Formula	Symmetry	Case	Functional	Result	measured
hexagonal perovskite barium vanadium sulfide	-	-	DFT-PBE	net magnetic moment 0.15 μB/atom	-
palladium lead phosphide (Pd$_{5}$PbP)	P4/mmm	-	DFT (r2SCAN)	density 11.33 g/cm³; energy above competing phases -3 meV/atom; cohesive energy 4.26 eV/atom; states at Fermi level 0.38 per eV per atom	-
YOBr$_{2}$	C2/m	-	r²SCAN+rVV10	volume 23.4 Å³/atom	-
BaCdSi$_{4}$S$_{10}$	I$\bar{4}$	-	r²SCAN+rVV10	density 2.46 g/cm³; energy above competing phases 63 meV/atom; cohesive energy 4.32 eV/atom	-
intermetallic TiTaAl$_{2}$	P4/mmm	-	MACE-MPA-0 (machine-learned potential)	volume 16.4 Å³/atom	-
copper scandium sulfide (CuScS$_{2}$)	P3m1	(01$\bar{1}$2) slab	r²SCAN+rVV10	surface energy 0.72 J/m2	-
lanthanum aluminum selenide (La$_{4}$AlSe$_{3}$)	Pm$\bar{3}$m	-	a learned potential, Reuss's bound at 300 K, on a structure that the potential relaxed and DFT didn't	Reuss bulk modulus at 300 K by a learned potential 68.4 GPa	-
ordered HgS$_{0.5}$Te$_{0.5}$	R3m	-	Stillinger-Weber (force field)	volume 29.0 Å³/atom	-
potassium cadmium arsenide (K$_{4}$CdAs$_{2}$)	R$\bar{3}$m	temperature: 300	Boltzmann equation in PET-MAD, on a structure that the potential relaxed and DFT didn't	mean lattice thermal conductivity at 300 K by the Boltzmann equation in a learned potential 1.09 W/(m K); lattice thermal conductivity in its best direction at 300 K by the Boltzmann equation in a learned potential 1.11 W/(m K); lattice thermal conductivity in its worst direction at 300 K by the Boltzmann equation in a learned potential 1.04 W/(m K); ratio of the best direction's lattice thermal conductivity to the worst's at 300 K by the Boltzmann equation in a learned potential 1.07; mean lattice thermal conductivity with one isotope of each element at 300 K by the Boltzmann equation in a learned potential 1.09 W/(m K); mean width of the phonons, as a share of their frequency, at 300 K by the Boltzmann equation in a learned potential 4.1 %	-
wurtzite cadmium sulfide	P6$_{3}$mc	-	DFT (LDA)	hole mass (harmonic mean over directions) 0.294 m_e	hole mass = 0.8 m_e (density-of-states)
potassium uranium oxide (K$_{3}$U$_{4}$O$_{12}$)	C2/m	-	r²SCAN+U	formation energy -3.14 eV/atom	-
PbCdSeTe	R3m	P = 6 GPa	DFT (r2SCAN)	lattice constant a 4.206 Å; lattice constant c 20.51 Å; density 8.343 g/cm³; mean distance to the nearest neighbour 2.897 Å; shortest distance from Se to its first shell of neighbours 2.812 Å; longest distance from Se to its first shell of neighbours 3.004 Å	-
copper manganese sulfide (CuMnS$_{2}$)	I$\bar{4}$2d	-	DFT (r2SCAN)	calculated band gap 0.00 eV	-
rubidium lutetium telluride (RbLuTe$_{2}$)	R$\bar{3}$m	-	hybrid DFT (HSE06)	calculated band gap 2.09 eV	-
beta-SbO2	C2/c	-	r²SCAN+rVV10	density 6.72 g/cm³; energy above competing phases -92 meV/atom; cohesive energy 4.40 eV/atom	SbO2 (cervantite, Pna21): density = 6.64 g/cm³ (synthetic); SbO2 (phase not stated): cohesive energy = 4.1853 eV per atom (0 K)
sodium gallium sulfide (NaGaS$_{2}$)	I$\bar{4}$2d	-	DFT (r2SCAN)	calculated band gap 3.28 eV	-
rubidium thallium chloride (RbTl$_{4}$Cl$_{5}$)	Pmn2$_{1}$	-	r²SCAN+rVV10	density 5.65 g/cm³; energy above competing phases 42 meV/atom; cohesive energy 3.07 eV/atom	-
KNaBe2F6	C2/c	-	DFT (r2SCAN)	volume 12.2 Å³/atom	-
BiScInN3	I4mm	on the lattice of YScInN3	DFT (r2SCAN)	calculated band gap 0.00 eV	-
Li13(PNO3)(PO4)3	Pm	-	hybrid DFT (HSE06)	calculated band gap 5.65 eV	-
rocksalt strontium selenide	Fm$\bar{3}$m	-	DD-RSH-CAM with spin-orbit coupling	calculated band gap 3.63 eV	band gap = 3.81 eV (single crystal, optical spectra)
strontium manganese oxide (SrMn$_{2}$O$_{4}$)	Ama2	transition: Néel	r²SCAN+U+rVV10 fit to orders	Curie-Weiss temperature by the fit to orders -44 K; magnon bandwidth by the fit to orders 22 meV; magnon speed by the fit to orders 5.4 km/s	-
intermetallic LuCo$_{4}$Au	F$\bar{4}$3m	-	DFT (r2SCAN)	density 12.15 g/cm³; energy above competing phases 157 meV/atom; cohesive energy 4.60 eV/atom; states at Fermi level 0.91 per eV per atom	-
wurtzite ZnTe	P63mc	at 1.5 GPa	DFT-PBEsol	lowest optical phonon at the zone centre (negative if imaginary) 36.88 cm⁻¹; mean lattice thermal conductivity at 300 K 16.97 W/(m K); lattice thermal conductivity across the c axis at 300 K 16.89 W/(m K); mean lattice thermal conductivity at 300 K with a single isotope of each element 17.73 W/(m K)	ZnTe (F-43m) at ambient pressure: thermal conductivity = 18 W/(m K) (300 K), thermal conductivity = 0.18 W/(cm K) (300 K, lattice part)